First-principles data

ZrTe [P-6m2] was studied in HISS, where its V/N equals 23.6 Å³ per atom. As measured, it has a volume of 23.63 Å³/atom (diffraction).

Within DFT (r2SCAN), a (11-20)-oriented surface of ordered YAs0.5Sb0.5 [P6_3/mmc] (4.2 Å slab) is found to have a surface electron affinity χ of 4.05 eV.

Within r2SCAN+rVV10, NiTiTe2 [Pmna] is found to have a mean interband ε″ (800–2500 nm) of 16.

pyrochlore lanthanum stannate was studied in DFT (r2SCAN), where its 1D u_rms(La) at 298 K equals 0.071 Å, its 1D u_rms(Sn) at 298 K equals 0.054 Å and its 1D u_rms(O) at 298 K equals 0.077 Å.

HfPd6Pt [P4/mmm] was studied in DFT (r2SCAN), where its density of states at the Fermi level equals 0.81 per eV per atom.

The O 1s core level of Ba3SrTi4O12 [I4mm] (reference: IrO2, in space group 136) was studied in DFT (r2SCAN), where its BE relative to the VBM equals 527.76 eV, its binding energy shift ΔEB equals -2.24 eV, its initial-state core-level shift equals -3.33 eV and its final-state part of the XPS binding energy shift equals 1.10 eV.

P-type transport in Ba2SrSnS4 [Imma] was studied in HSE06 + SOC, where its Seebeck coefficient S at T = 300 K and doping concentration 1e+18 cm⁻³ equals 619 μV/K, its Seebeck coefficient S at T = 300 K and doping concentration 1e+19 cm⁻³ equals 421 μV/K, its Seebeck coefficient S at T = 300 K and doping concentration 1e+20 cm⁻³ equals 234 μV/K and its Seebeck coefficient S at T = 300 K and doping concentration 1e+21 cm⁻³ equals 92 μV/K.

TiMn3Co4 [Im-3m] was studied in DFT (r2SCAN), where its average Bader charge of Ti equals 1.37 e, its average Bader charge of Mn equals 0.41 e and its average Bader charge of Co equals -0.65 e.

A Sn–Au defect pair (Sn_Si–Au_Si) in diamond cubic silicon was studied in hybrid DFT (HSE06) (remark: shallow levels aren't counted), where its upper limit of the stable charge-state range equals 1 e and its lower limit of the stable charge-state range equals -1 e.

Within DFT (r2SCAN), the (011) surface of Gd3Zn11 [Immm] (ending in half a plane of Zn over Zn and Zn) is found to have an outward shift δz of outer Zn atoms with respect to mid-slab of -0.34 Å.

Within PET-OMAD-S (machine-learned potential), NiAs-type magnesium selenide [P6_3/mmc] is found to have a G_VRH of 33.40 GPa, a Young's modulus (Voigt–Reuss–Hill average) of 85.02 GPa, a C11 of 107.8 GPa, a C12 of 44.29 GPa, a C13 of 31.02 GPa and a C33 of 133.3 GPa.

Within r2SCAN with HSE06 band edges, Sm on Sr's site in BaSr2F6 [I4/mmm] (remark: 4f levels left out) is found to have a donor level (0/+) above Ev of 7.81 eV and a donor level (0/+) below Ec of 0.85 eV.

Within r2SCAN+rVV10, C15H9N [Fdd2] is found to have an effective mass of electrons along the crystallographic c axis of 0.62 mₑ, a me* along a of 3.9 mₑ and an effective electron mass in the b direction of 7.7 mₑ.

La4Mo2O11 [P4_2/n] was studied in r2SCAN+U, where its energy above the convex hull equals 10 meV per atom and its calculated density equals 6.39 g/cm³.

LaYTi2O6 [Pmc2_1] was studied in r2SCAN+U, where its stiffness coefficient c44 equals 76.7 GPa, its stiffness coefficient c55 equals 83.0 GPa and its stiffness coefficient c66 equals 83.6 GPa.

Within DFT (r2SCAN), CaIn2F8 [C2/m] is found to have a stiffness coefficient c11 of 138 GPa, a stiffness coefficient c12 of 47.6 GPa, a stiffness coefficient c13 of 60.7 GPa, a stiffness coefficient c22 of 160 GPa, a stiffness coefficient c23 of 35.5 GPa and a stiffness coefficient c33 of 76.7 GPa.

C10H8Br2Fe [P2_1] was studied in r2SCAN+rVV10, where its nearest-neighbour bond length d(C–H) equals 1.08 Å, its shortest C–C distance equals 1.42 Å, its nearest-neighbour bond length d(C–Br) equals 1.88 Å and its nearest-neighbour bond length d(Fe–C) equals 2.02 Å.

melt-quenched amorphous indium tungsten oxide (In0.82W0.18O1.77) was studied in r2SCAN+rVV10 (remark: a learned potential made the glass), where its mass density (ρ) equals 7.054 g/cm³, its Young's modulus equals 93.0 GPa, its mean cation coordination number equals 5.72, its average bond length equals 2.115 Å and its energy of formation ΔEf equals -1.90 eV atom⁻¹.

A neutral N interstitial in PdZn3 [C2/m] (32-atom cell) was studied in DFT (r2SCAN), where its maximum displacement of a host atom from its unrelaxed position equals 0.181 Å.

barite-type potassium perchlorate was studied in DFT (r2SCAN), where its specific isochoric heat capacity cv at T = 298 K equals 0.736 kJ/(kg K).

Within DFT (r2SCAN), rock-salt tantalum carbide [Fm-3m] (uniaxial [111] strain of +3%, laterally clamped) is found to have a min. optical phonon freq. at Γ (imag. as negative) of 496.8 1/cm.

Within r2SCAN+rVV10 shifted to the HSE06 gap, BaMgGeS4 [P2_1/m] is found to have a refractive index in the long-wavelength limit of 2.23, an optical permittivity ε_opt of 4.98, a real part of the complex refractive index at 589 nm of 2.32, a Δn(λ → ∞) of 0.082, a birefringence at 589 nm of 0.086 and an Abbe number Vd of 19.

Within DFT (r2SCAN), CaPtIn3 [I4mm] is found to have an average Bader charge of Ca of 1.45 e, an average Bader charge of Pt of -1.50 e and an average Bader charge of In of 0.02 e.

Within r2SCAN+rVV10 with HSE06 band edges, the molybdenum monocarbide (11-20) (P-6m2)/BiGaO3(001) (Pcca) interface (remark: this method failed a lab check: a barrier's change between two metals on one substrate) is found to have an electron barrier height of 0.77 eV and a hole barrier height of 2.17 eV.